First-principles data

monoclinic Al4InAgTe8 (001) surface [C2, monoclinic], terminated by Te over AgAl, from the bulk band edges
functional: r2SCAN+rVV10
surface ionization energy: 5.91 eV

monoclinic NaHSeO4 [P21/c, monoclinic]
functional: r2SCAN
m*_DOS (electrons): 0.63 mₑ
effective density of states at the conduction band edge at 300 K: 1.3e+19 cm⁻³
energy separation between the two lowest conduction bands: 1.05 eV
effective mass (holes): 13 mₑ
valence band DOS mass: 15 mₑ
N_V (300 K): 1.5e+21 cm⁻³

cubic KF(100) on a cubic RbCl(100) substrate
functional: r2SCAN+rVV10 with HSE06 band edges
valence band offset E_v(KF) − E_v(RbCl): -0.864 eV
conduction band offset E_c(KF) − E_c(RbCl): 1.24 eV

monoclinic ThBaTl2S4 [P2/m, monoclinic]
functional: HSE06
calculated band gap: 2.16 eV

AgGaSnO2 [P1]
functional: r2SCAN+rVV10
atomic volume: 14.4 Å^3/atom

In in place of Si at the interface of MoSi2(110) on Si(111), 1.95×10¹⁴ per cm²
functional: HSE06
remark: the contact is strongly strained; an idealized interface; the same calculation in r2SCAN failed its lab check
ΔE_seg (bulk Si → interface): -1.47 eV
energy of segregation to the interface from within MoSi2: -2.56 eV
site energy inside MoSi2 with respect to that inside Si: 1.08 eV

tetragonal Al3AgP2Se2 [P-4m2, tetragonal]
functional: vdW-DF3-opt1
remark: doubtful
directionally averaged hole effective mass (harmonic mean): 0.469 mₑ

trigonal MoNb2Te4 [P-3, trigonal]
functional: r2SCAN+rVV10
crystallographic density D_x: 7.39 g/cc
E_compound − E_competing phases: 46 meV atom⁻¹
cohesion energy: 4.65 eV per atom
total density of states (TDOS) at E_F: 0.10 per eV per atom

rhombohedral GaAl3P2Bi2 [R3m, rhombohedral], +0.75% biaxial strain in the (0001) plane
functional: SG4
lowest zone-center optical phonon frequency (negative if imaginary): 24.59 cm^-1

orthorhombic PtRb2As2 [Cmcm, orthorhombic], CB electrons
functional: r2SCAN with spin–orbit coupling
remark: The undoped crystal's own electrons and holes change the coefficient by 10 μV/K or more up to 10¹⁹ per cm³ at 600 K and up to 10²⁰ at 900 K, and the second set's often at heavier doping and lower temperature too. Those values hang on the gap, and on giving electrons and holes the same relaxation time. r2SCAN usually makes a gap too narrow
S (900 K, doping 1e+18 cm⁻³): -44 uV/K
S (900 K, doping 1e+19 cm⁻³): -158 uV/K
S (900 K, doping 1e+20 cm⁻³): -321 uV/K
S (900 K, doping 1e+21 cm⁻³): -143 uV/K

orthorhombic Cu4Sc2SiGeC2 [Amm2, orthorhombic]
functional: r2SCAN
crystallographic density D_x: 5.830 g/cc
mean nearest-neighbour distance: 2.082 Å
cell parameter a: 6.774 Å
unit-cell parameter b: 3.287 Å
unit cell dimension c: 11.99 Å
mean radius of the first coordination shell around the copper site: 1.908 Å

NiAs-type ScTe [P63/mmc, hexagonal]
functional: r2SCAN+rVV10
slope of ω(P) for the highest-energy phonon: 7.3 cm-1/GPa
mode Grüneisen parameter of the highest-frequency phonon: 2.26
min. Grüneisen γ (modes ≥ 50 cm-1): 1.4
incompressibility: 68 GPa

monoclinic HgAu2GeS2Te2 [C2, monoclinic]
functional: r2SCAN
lowest zone-center optical phonon frequency (negative if imaginary): 25.82 cm^-1
ε_∞ (isotropic average): 8.721
long-wavelength index of refraction (isotropic average): 2.953

tetragonal CuNi4Mg5 [P4/mmm, tetragonal]
functional: r2SCAN
atomic volume: 14.0 Å^3/atom

orthorhombic PdNiV [Imm2, orthorhombic]
functional: r2SCAN
product of resistivity and electron mean free path along the least favourable axis: 23.6 ×10⁻¹⁶ Ω m²

cubic BiNaRb2F6 [Fm-3m, cubic]
functional: r2SCAN
atomic volume: 18.1 Å^3/atom
expt.: volume = 18.24 Å³/atom (diffraction)

72.4Al2O3-27.6SiO2 glass (mol%)
functional: r2SCAN+rVV10
remark: a learned potential made the glass
harmonic specific heat at 100 K: 0.226 J/g·K
harmonic specific heat at 150 K: 0.396 J/g·K
harmonic specific heat at 200 K: 0.548 J/g·K
harmonic specific heat at 250 K: 0.674 J/g·K
harmonic specific heat at 300 K: 0.775 J/g·K
harmonic specific heat at 400 K: 0.918 J/g·K

tetragonal IrRuCsAs2 [I-4m2, tetragonal]
functional: HSE06
calculated E_g^SOC: 0.00 eV

α-Ba2P2O7
functional: r2SCAN
electron polaron coupling constant α: 3.51
conduction-band polaron binding energy: 165 meV
effective mass of the electron polaron: 1.2 mₑ
valence-band Fröhlich constant: 10.4
effective LO phonon energy ħω_LO: 45 meV

C17H14Cl2O3 [P-1]
functional: r2SCAN+rVV10
E above hull: 257 meV atom⁻¹
cohesion energy: 5.02 eV per atom
crystallographic density D_x: 1.57 g/cc

tetragonal AuPdPtHf [I-4m2, tetragonal]
functional: PET-OMAD-S (machine-learned potential)
lowest zone-center optical phonon frequency (negative if imaginary): 104.9 cm^-1

monoclinic AlSb3Se6 [P21/m, monoclinic]
functional: r2SCAN+rVV10
E above hull: 95 meV atom⁻¹
cohesion energy: 3.20 eV per atom
crystallographic density D_x: 5.18 g/cc
ΔE_f with SOC: -0.364 eV per atom

Ni2CuAuN [P4/mmm]
functional: r2SCAN
density of states at the Fermi level: 0.49 per eV per atom

cubic K3Sb, Sn on the Sb site
functional: r2SCAN+rVV10 with HSE06 band edges
no. of unpaired electrons for defect charge +1: 2
no. of unpaired electrons for defect charge 0: 1
no. of unpaired electrons for defect charge -1: 0.00

beta-MoB2 [R-3m], at 600 K
functional: r2SCAN
remark: metallic, and in good metals electrons carry most of the heat; by r2SCAN, their part is 74 W/(m K) at 300 K; the lattice part leaves out scattering by electrons, so may be too high
phonon thermal conductivity (κ_ph): 33 W/mK
κ_lat without phonon-isotope scattering: 39 W/mK
lattice thermal conductivity κ_L for 100 nm grains: 17 W/mK
phonon thermal diffusivity D_ph: 8.2 mm²/s
constant-volume volumetric heat capacity ρc_v: 3.98 MJ/(m³ K)
anharmonic linewidth/frequency (heat-capacity-weighted, %): 0.84

Cr3Pt [Pm-3n]
functional: r2SCAN
shear modulus: 93.8 GPa
Young's modulus E: 224 GPa
Poisson's coefficient ν: 0.20
crystallographic density D_x: 10.4 g/cc
bulk modulus of elasticity: 123 GPa
elastic anisotropy index Aᵁ: 0.21

Sn33.33O66.67 glass, Cl interstitial, mean over sites
functional: r2SCAN
remark: the same calculation in HSE06 failed its lab check; a learned potential made the glass
(0/+1) level relative to the valence band maximum: 1.40 eV
(-1/0) level relative to the valence band maximum: 0.97 eV
(-1/+1) level relative to the valence band maximum: 1.19 eV

tetragonal AlAuFe2 [I4/mmm, tetragonal]
functional: r2SCAN
Fe spin moment magnitude (with SOC): 2.89 Bohr magnetons
net spin moment with SOC: 5.42 μB per formula unit

monoclinic ZnAu4Sr [C2/m, monoclinic]
functional: r2SCAN
number of electrons in occupied 5d states per Au atom: 9.8
normalized first moment of the occupied Au 5d projected density of states about E_F: -4.50 eV
number of electrons in occupied 3d states per Zn atom: 10
normalized first moment of the occupied Zn 3d projected density of states about E_F: -7.61 eV

cubic Fe21Mo2B6 [Fm-3m, cubic]
functional: r2SCAN with spin–orbit coupling
molybdenum orbital moment m_orb for S ∥ a: -0.012 Bohr magnetons

monoclinic WO8P2 [C2/m, monoclinic]
functional: r2SCAN+rVV10
number of electrons in occupied 5d states per W atom: 3.1
mean energy of the filled tungsten 5d states measured from the valence band edge: -4.84 eV
number of electrons in occupied 3p states per P atom: 1.1
mean energy of the filled phosphorus 3p states measured from the valence band edge: -5.86 eV
number of electrons in occupied 2p states per O atom: 4.9
mean energy of the filled oxygen 2p states measured from the valence band edge: -3.28 eV

triclinic SrI4 [P-1, triclinic]
functional: HSE06
maximum directional lattice thermal conductivity κ_lat at T = 300 K (BTE with HSE06 force constants): 0.51 W/mK